Calculated properties

Crystal, Symmetry, System, Method, Remark, Result, measured
cubic holmium digallide, "Fd-3m, No. 227", -, PBEsol, "doubtful: the cells may be in different spin or electronic states, so their differences needn't come from the stated change", lattice constant a 7.657 Å; density 9.006 g/cm³; mean distance to the nearest neighbour 2.863 Å; mean distance from Ho to its 16 nearest neighbours 3.210 Å, -
tetragonal HfPd2Cu, "I4/mmm, No. 139", -, r2SCAN, -, lattice constant a 3.962 Å; lattice constant c 7.776 Å; density 12.38 g/cm³; mean distance to the nearest neighbour 2.775 Å, -
trigonal TiMo2RuN4, "P-3m1, No. 164", "substitutional C impurity at the N site (C_N) (next to 3 Mo and 3 Ti), site fraction 1/16", r2SCAN, -, lattice constant a 2.871 Å; lattice constant c 11.10 Å; mean distance from the doped site to its 6 nearest neighbours 2.161 Å; change in volume per atom 0.390 %, -
cubic Pd7Pb, "Fm-3m, No. 225", P = 2 GPa, r2SCAN, -, lattice constant a 7.944 Å; density 12.62 g/cm³; mean distance to the nearest neighbour 2.809 Å; shortest distance from Pb to its first shell of neighbours 2.809 Å; longest distance from Pb to its first shell of neighbours 2.809 Å; change in volume -1.174 %, -
monoclinic VNi2Si, "P21/m, No. 11", P = 15 GPa, r2SCAN, -, lattice constant a 4.810 Å; lattice constant b 3.681 Å; lattice constant c 5.052 Å; density 7.571 g/cm³; mean distance to the nearest neighbour 2.303 Å; shortest distance from Ni to its first shell of neighbours 2.222 Å, -
TmFeO3, Pnma, -, PBEsol, -, lattice constant a 5.562 Å; lattice constant b 7.458 Å; lattice constant c 5.135 Å, "a = 5.576, b = 7.584, c = 5.251 Å (diffraction, on the paper's own axes)"
senarmontite (antimony sesquioxide), -, -, SCAN, -, lattice constant a 11.248 Å, "a = 11.16 Å (D6_1 (cubic), diffraction)"
triclinic LaPdZn11, "P-1, No. 2", "substitutional In impurity at the Zn site (In_Zn) (next to 1 Pd and 9 Zn), site fraction 1/22", PBEsol, -, lattice constant a 5.095 Å; lattice constant b 6.840 Å; lattice constant c 6.860 Å; mean distance from the doped site to its 10 nearest neighbours 2.823 Å; change in volume per atom 2.269 %, -
V3Cr4, R-3, +1% uniaxial strain along [0001], r2SCAN, -, lattice constant a 10.74 Å; lattice constant c 5.045 Å; density 7.133 g/cm³; mean distance to the nearest neighbour 2.473 Å; shortest distance from Cr to its first shell of neighbours 2.468 Å; longest distance from Cr to its first shell of neighbours 2.528 Å, -
hexagonal SrPtAs, "P63/mmc, No. 194", -, r2SCAN, -, lattice constant a 4.261 Å; lattice constant c 9.048 Å; density 8.348 g/cm³; mean distance to the nearest neighbour 2.754 Å, "a = 4.245, c = 8.951 Å (single crystal, 298 K, single-crystal X-ray diffraction)"
3R-indium(II) selenide, -, under biaxial strain of -1.2% in the (0001) plane, r2SCAN+D3(BJ), -, lattice constant a 3.975 Å; lattice constant c 25.53 Å; density 5.526 g/cm³; mean distance to the nearest neighbour 2.633 Å; shortest distance from In to its first shell of neighbours 2.633 Å; longest distance from In to its first shell of neighbours 2.784 Å, "unstrained InSe (rhombohedral, R3m): density 5.53 g/cm³; unstrained InSe (γ, R3m): a = 4.002, c = 24.961 Å (single crystal)"
orthorhombic Cr3Rh5, "Amm2, No. 38", -, r2SCAN, doubtful, lattice constant a 4.312 Å; lattice constant b 5.496 Å; lattice constant c 9.250 Å; density 10.16 g/cm³; mean distance to the nearest neighbour 2.634 Å; mean distance from Cr to its 12 nearest neighbours 2.688 Å, -
Co2MnSn, Fm-3m, -, r2SCAN+D3, -, lattice constant a 5.922 Å, a = 5.984 Å
CuZnF5, C2/c, "Cl substituting for F (site 1 of 3), 1 in 20", HSE06, not the ground state, lattice constant a 8.419 Å; lattice constant b 6.210 Å; lattice constant c 7.615 Å; mean distance from the doped site to its 3 nearest neighbours 2.378 Å; change in volume per atom 5.424 %, -
zinc-blende cadmium(II) selenide, "F-43m, No. 216", -, LAK, -, lattice constant a 6.229 Å, a = 6.052 Å (cubic)
L12 Fe3Pt, -, -, vdW-DF3-opt2, -, lattice constant a 3.704 Å, a = 3.727 Å
monoclinic tantalum(III) chloride, "C2/m, No. 12", -, PBE, -, lattice constant a 6.273 Å; lattice constant b 9.916 Å; lattice constant c 7.151 Å; cell angle β 98.03 degrees, -
Fe3Ir, R-3m, "Co substituting for Ir, 1 in 8", PBEsol, -, lattice constant a 8.127 Å; lattice constant c 2.543 Å; mean distance from the doped site to its 8 nearest neighbours 2.455 Å; change in volume per atom -1.450 %, -
La3LuO6, Pm, "N substituting for O (site 1 of 6), 1 in 18", HSE06, -, lattice constant a 3.938 Å; lattice constant b 6.098 Å; lattice constant c 6.553 Å; mean distance from the doped site to its 2 nearest neighbours 2.268 Å; change in volume per atom 0.819 %, -
orthorhombic Ru2TaVO8, "Imm2, No. 44", under biaxial strain of +2.4% in the (010) plane, r2SCAN, -, lattice constant a 6.766 Å; lattice constant b 6.571 Å; lattice constant c 5.885 Å; density 7.134 g/cm³; mean distance to the nearest neighbour 1.933 Å; shortest distance from V to its first shell of neighbours 1.837 Å, -
Al4Hf2ZrC6, R3m, "Si substituting for C (site 2 of 6), 1 in 24", r2SCAN, -, lattice constant a 3.332 Å; lattice constant c 50.03 Å; mean distance from the doped site to its 5 nearest neighbours 2.364 Å; change in volume per atom 2.839 %, -
orthorhombic SrMgCu10, "Pmmm, No. 47", -, r2SCAN, -, lattice constant a 4.054 Å; lattice constant b 4.989 Å; lattice constant c 8.648 Å, -
hexagonal SnGe, "P-6m2, No. 187", [0001] axis strained uniaxially by +1.5%, r2SCAN, -, lattice constant a 4.307 Å; lattice constant c 7.246 Å; density 5.459 g/cm³; mean distance to the nearest neighbour 2.578 Å; shortest distance from Ge to its first shell of neighbours 2.500 Å; longest distance from Ge to its first shell of neighbours 2.656 Å, -
trigonal Hf4SSe6Te, "P3m1, No. 156", "substitutional As impurity at the Se site (As_Se) (site 6 of 6), site fraction 1/24", r2SCAN+D3(BJ), -, lattice constant a 3.753 Å; lattice constant c 24.84 Å; mean distance from the doped site to its 3 nearest neighbours 2.650 Å; change in volume per atom -0.973 %, -